{"formula": "avogadrite (KBF4)", "xc": "r²SCAN+rVV10", "remark": "without LO-TO splitting", "highest optical phonon frequency at Γ [cm-1]": 1165}
{"formula": "Cu3SbTe4", "sg": "P-43m", "xc": "DFT (PBEsol)", "Voigt-Reuss-Hill Poisson ratio ν_VRH": 0.319, "longitudinal wave speed cL in a polycrystal [km/s]": 3.387, "transverse acoustic velocity vT in polycrystalline form [km/s]": 1.746, "Debye temperature from elastic wave velocities [K]": 202.1}
{"formula": "ordered HgSe0.75S0.25", "sg": "P-43m", "xc": "Stillinger-Weber (force field)", "mixing energy relative to HgS and HgSe in the F-43m structure [meV/atom]": 2.590}
{"formula": "AlB2-type YB2", "sg": "P6/mmm", "case": "uniaxial strain ε = -1% along [11-20]", "xc": "DFT-LDA", "softest optical mode frequency at q = 0 (negative if unstable) [cm-1]": 359.7}
{"formula": "ScCl3", "sg": "P63/mmc", "measured": "ScCl3 (R-3): density 2.4 g/cm³ (298 K)", "xc": "HSE06+D3", "calculated minimum direct band gap [eV]": 4.03, "theoretical density [g cm⁻³]": 2.21, "energy above the convex hull of competing phases [meV/atom]": 123}
{"formula": "BaNb2O6", "sg": "C2/m", "measured": "BaNb2O6 (orthorhombic): static permittivity 30 (ceramic, at microwave frequency)", "xc": "r²SCAN+rVV10", "ε(0)": 26}
{"formula": "LiN", "sg": "Pmmm", "xc": "a learned potential, harmonic, on a structure that the potential relaxed and DFT didn't", "lowest Γ-point optical phonon frequency from a machine-learned potential (negative if imaginary) [cm-1]": 252, "maximum phonon frequency at Γ from a machine-learned interatomic potential (no NAC) [cm-1]": 1537, "minimum phonon frequency over cell-doubling q-points with a machine-learned interatomic potential (negative values denote imaginary frequencies) [cm-1]": -32, "MLIP minimum phonon frequency ω_min (negative if imaginary, otherwise 0) [cm-1]": -32, "phonon ω_max (MLIP) [cm-1]": 1537}
{"formula": "NaLi2Rh3O6", "sg": "C2/m", "xc": "PET-OMAD-S (machine-learned potential)", "Voigt–Reuss–Hill shear modulus [GPa]": 57.54, "Hill-averaged Young's modulus [GPa]": 149.7, "frequency of the highest optical mode at Γ in the computed cell [cm-1]": 564.1, "mixing energy relative to NaRhO2 and LiRhO2 in the R-3m structure [meV/atom]": 17.86, "Voigt-Reuss-Hill Poisson ratio ν_VRH": 0.301, "longitudinal wave speed cL in a polycrystal [km/s]": 5.709}
{"formula": "Ca3GeBr2", "sg": "Immm", "xc": "r²SCAN+rVV10", "magnetic moment [μ_B/atom]": 0.0}
{"formula": "zincite (ZnO)", "case": "uniaxial strain ε = +1% along [0001]", "measured": "unstrained ZnO (P63mc): band gap 3.4 eV (0 K)", "xc": "GW (G0W0@PBE)", "calculated energy band gap [eV]": 1.8}
{"formula": "rocksalt MgO", "measured": "band gap 7.8 eV (rock-salt, approximate)", "xc": "PBE0@PBE", "calculated energy band gap [eV]": 7.2}
{"formula": "Y5Co4C8Cl2", "sg": "Amm2", "xc": "DFT (PBE)", "volume per atom [Å³/atom]": 15}
{"formula": "CaPtP", "sg": "Pmc21", "xc": "r²SCAN+rVV10", "LSPR quality factor −ε′/ε″ (λ = 633 nm)": 0.00, "R(633 nm) [%]": 46}
{"formula": "CrSCl", "sg": "P3m1", "xc": "r²SCAN+rVV10", "theoretical density [g cm⁻³]": 3.36, "energy above the convex hull of competing phases [meV/atom]": 12, "cohesive energy [eV atom⁻¹]": 4.00}
{"formula": "δ′-NbN", "sg": "P63/mmc", "case": "(0001) biaxial strain, ε = -2%", "xc": "PET-MAD-S 1.6 (machine-learned potential)", "softest optical mode frequency at q = 0 (negative if unstable) [cm-1]": 191.7}
{"formula": "Sr2CuO2F2", "sg": "I4/mmm", "xc": "HSE06 hybrid DFT", "maximum local magnetic moment [μB]": 0.65, "magnetization [T]": 0.00}
{"formula": "FeAsO4", "sg": "I41md", "xc": "HSE06 hybrid DFT", "calculated energy band gap [eV]": 2.1}
{"formula": "BiTaO4", "sg": "P2/c", "xc": "the Bethe-Salpeter equation (on r²SCAN's bands)", "BSE-calculated electron–hole binding energy of the lowest-lying spin-singlet exciton [eV]": 0.287, "first bright exciton energy above S1 [meV]": 0.000, "total oscillator strength of the lowest bright exciton [per nm³]": 0.67, "energy of the lowest singlet exciton relative to the lowest triplet [meV]": 20.7}
{"formula": "Ca2La2Cu4O9", "sg": "C2/m", "xc": "r²SCAN+rVV10", "theoretical density [g cm⁻³]": 5.79, "energy above the convex hull of competing phases [meV/atom]": 33, "cohesive energy [eV atom⁻¹]": 5.48}
{"formula": "PbZrCl2", "sg": "P-6m2", "xc": "optB86b-vdW", "formation enthalpy [eV atom⁻¹]": -1.3}
{"formula": "ThSiSe", "sg": "I4/mmm", "xc": "r²SCAN+rVV10, for the best-conducting or the mean polarisation", "remark": "above a zero of ε1 at 1.41 eV that is too damped to count", "lowest plasmon energy ħω_p (highest-conductivity or averaged polarization) [eV]": 17.12}
{"formula": "Cu4ZrS4", "sg": "I-42m", "xc": "r²SCAN+rVV10", "volume per atom [Å³/atom]": 18}
{"formula": "AlYO3", "sg": "P3m1", "xc": "SCAN", "softest optical mode frequency at q = 0 (negative if unstable) [cm-1]": 149.4}
{"formula": "BaLa2TiS5", "sg": "I4/mcm", "xc": "DFT (PBE)", "theoretical density [g cm⁻³]": 4.73, "cohesive energy [eV atom⁻¹]": 5.38, "electronic DOS g(EF) [per eV per atom]": 0.34}
{"formula": "Gd9O6N5", "sg": "P2/m", "xc": "DFT (PBE)", "maximum local magnetic moment [μB]": 6.84, "magnetization [T]": 0.26, "FM stabilisation energy against the most favourable competing order [meV per magnetic atom]": -7}
{"formula": "NiIr3Be2", "sg": "Cmcm", "xc": "r2SCAN meta-GGA", "maximum local magnetic moment [μB]": 0.70, "magnetization [T]": 0.00, "magnitude of the spin polarisation of the Fermi-level density of states [%]": 0.0, "FM stabilisation energy against the most favourable competing order [meV per magnetic atom]": -11}
{"formula": "ordered In0.5Ga1.5BN3", "sg": "P3m1", "xc": "DFT (PBE)", "calculated minimum direct band gap [eV]": 0.997}
{"formula": "fcc Ag", "case": "(001) biaxial strain, ε = +1.5%", "measured": "unstrained Ag (Fm-3m): volume 17.06 Å³/atom (diffraction)", "xc": "revPBE", "remark": "doubtful: the k-mesh, or the interpolation on it, may be too coarse", "volume per atom [Å³/atom]": 18}
{"formula": "NaB2CO5", "sg": "P1", "xc": "r2SCAN meta-GGA", "magnetic moment [μ_B/atom]": 0.0}
{"formula": "Sb2STe2", "sg": "R3m", "case": "2D sheet, 2-layer stack", "xc": "PBE+D3(BJ)", "cleavage energy [J/m2]": 0.5}
{"formula": "zincblende CdTe", "sg": "F-43m", "measured": "volume 34.01 Å³/atom (diffraction)", "xc": "PBEsol+D3", "volume per atom [Å³/atom]": 33}
{"formula": "ordered LaAg2Mg0.5Cd0.5", "sg": "P4/mmm", "xc": "optB88-vdW", "volume per atom [Å³/atom]": 23}